First-principles data

1. Sr$_2$Si(100) on top of Ge(111): r2SCAN+rVV10 with HSE06 band edges VBM of Sr$_2$Si relative to Ge -0.40 eV, CBM of Sr$_2$Si relative to Ge -0.28 eV
2. ordered ZnSe$_{0.5}$S$_{0.5}$ (No. 160), Ce substitutional on Zn, under growth conditions most conducive to the defect, on the 3a site at (0, 0, 0.49): r2SCAN with HSE06 band edges (remark: further charges may be stable) defect formation energy E^f for a mid-gap Fermi level 1.52 eV
3. LaIrF$_6$ (No. 163): r2SCAN shifted to the HSE06 gap with spin–orbit coupling long-wavelength refractive index 1.60, electronic dielectric constant 2.55, 589 nm refractive index 1.61, long-wavelength Δn 0.025, double refraction for 589 nm light 0.027, Abbe number V$_d$ 54
4. AuSi (No. 62), (010)-oriented surface: r2SCAN γ$_{surf}$ 0.70 J/m²
5. half-Heusler ZrIrSb: r2SCAN E$_{hull}$ 0.0 meV per atom, crystal binding energy relative to isolated atoms 6.23 eV per atom, density ρ 10.61 g/cm³, formation enthalpy with spin-orbit coupling -1.095 eV per atom
6. PbZnTe$_2$ (No. 160), biaxial ε$_∥$ = +2%, (0001) plane: rVV10 cell volume per atom 36.4 Å³ per atom
7. amorphous Sb17Se83: r2SCAN+rVV10 density ρ 4.707 g/cm³, average bond length 2.502 Å
8. TaS$_4$ (No. 15): r2SCAN+rVV10 vib. free energy (50 K) 46 meV per atom, vib. free energy (100 K) 43 meV per atom, vib. free energy (200 K) 29 meV per atom, vib. free energy (298 K) 6 meV per atom, vib. free energy (600 K) -106 meV per atom, vib. free energy (1000 K) -312 meV per atom
9. Zr$_2$AgC (No. 166): r2SCAN EFG V$_{zz}$ (C) 0.16 ×10²¹ V/m², η$_Q$(C) 0.00
10. K$_3$Au$_3$Sb$_2$ (No. 166): r2SCAN+rVV10 rms atomic displacement of potassium per Cartesian direction at 298 K 0.172 Å, rms atomic displacement of gold per Cartesian direction at 298 K 0.162 Å, rms atomic displacement of antimony per Cartesian direction at 298 K 0.129 Å
11. Al(OH)$_2$Cl·2H$_2$O (No. 15): r2SCAN+rVV10 splitting of the top two valence bands 0.00 eV
12. Y$_6$Ag$_5$Zn (No. 65): r2SCAN spectral extent of optical hyperbolicity 0.00 eV, average interband contribution to Im(ε) in the 800–2500 nm range 30
13. CsGaHP$_3$O$_{10}$ (No. 5), negative charge carriers (e⁻): r2SCAN with spin–orbit coupling S (600 K, doping 1e+18 cm⁻³) -493 μV K⁻¹, S (600 K, doping 1e+19 cm⁻³) -297 μV K⁻¹, S (600 K, doping 1e+20 cm⁻³) -123 μV K⁻¹
14. NiSnO3 (R-3): HSE06 electronic dielectric constant 4.20, refraction index 2.05, birefringence δ 0.035, electronic zero-frequency reflectivity R(0) 0.118, electronic dipole polarizability 6.88 Å³ per formula unit
15. CoCmO3 (R-3c): r2SCAN+U largest on-site spin moment (sphere-integrated) 6.39 Bohr magnetons
16. celsian (BaAl$_2$Si$_2$O$_8$): HSE06 calculated bandgap energy 6.65 eV
17. Gd$_2$CN$_2$O$_2$ (No. 164), biaxial ε$_∥$ = +1.6%, (0001) plane: PBEsol a-axis lattice constant 3.815 Å, lattice parameter c 8.068 Å, density ρ 6.313 g/cm³, mean distance to the closest neighbouring atom 1.827 Å, distance from gadolinium to the closest atom in its first coordination shell 2.270 Å, distance from gadolinium to the furthest atom in its first coordination sphere 2.589 Å [lab value: unstrained Gd2CN2O2 (P-3m1): a = 3.781 Å (powder X-ray diffraction)]
18. HfTi2In (P4/mmm): r2SCAN cell volume per atom 19.4 Å³ per atom
19. Ca$_2$InF$_7$ (No. 14): r2SCAN electron effective mass along a direction 6° from [100] 0.60 mₑ, b-axis electron effective mass 0.61 mₑ, electron mass 6° off the ab-plane normal 0.69 mₑ
20. beta-Si$_3$N$_4$, antisite Si on the N sublattice neighboring an O interstitial defect: HSE06 (remark: Si_N–O_i can rearrange into a lower defect) total magnetization for charge state q = -1 0 Bohr magnetons, total magnetization for charge state q = -3 0 Bohr magnetons
21. Sn$_2$VO$_5$ (No. 14): r2SCAN+U+rVV10 magnetic moment 0.00 μB/atom
22. Ta$_2$Ge (No. 140), (101)-oriented surface, 10.0 Å thick film: HISS density of electronic states g(E) within roughly 0.2 eV on either side of the Fermi level 0.504 states/eV per atom
23. RbLiNpO3 (Cmcm): r2SCAN+U avg. Bader vol. (Rb) 26.0 Å^3, avg. Bader vol. (Li) 2.9 Å^3, avg. Bader vol. (Np) 17.4 Å^3, avg. Bader vol. (O) 17.3 Å^3
24. LiRhBi2 (Cmcm): r2SCAN shear modulus 12 GPa, E 34 GPa